{"compound": "GaLaBa2Te5", "space_group": "Cmc2_1", "method": "hybrid DFT (HSE06)", "theoretical minimum direct band gap [eV]": 1.02, "theoretical energy gap including spin-orbit interaction [eV]": 0.78, "theoretical minimum vertical band gap in the presence of SOC [eV]": 0.78}
{"compound": "rock-salt ytterbium monoxide", "system": "spin-restricted", "method": "r2SCAN0", "theoretical minimum direct band gap [eV]": 1.79, "density [g cm⁻³]": 11.02, "experiment": "YbO (Fm-3m): band gap = 0.25 eV (film, optical absorption)"}
{"compound": "HgPb2O2I2", "space_group": "C2/m", "method": "hybrid DFT (HSE06)", "theoretical minimum direct band gap [eV]": 2.86, "theoretical energy gap including spin-orbit interaction [eV]": 2.30, "theoretical minimum vertical band gap in the presence of SOC [eV]": 2.59}
{"compound": "CuTl2BrCl3", "space_group": "Immm", "method": "hybrid DFT (HSE06)", "theoretical minimum direct band gap [eV]": 0.72}